{"compound": "indium orthotantalate", "space_group": "No. 65", "system": "uniaxial strain ε = +1% along [100]", "method": "GGA-PBEsol", "volume [Å³ per atom]": 12, "lab value": "unstrained InTaO4 (P2/c): volume 11.98 Å³/atom (diffraction)"}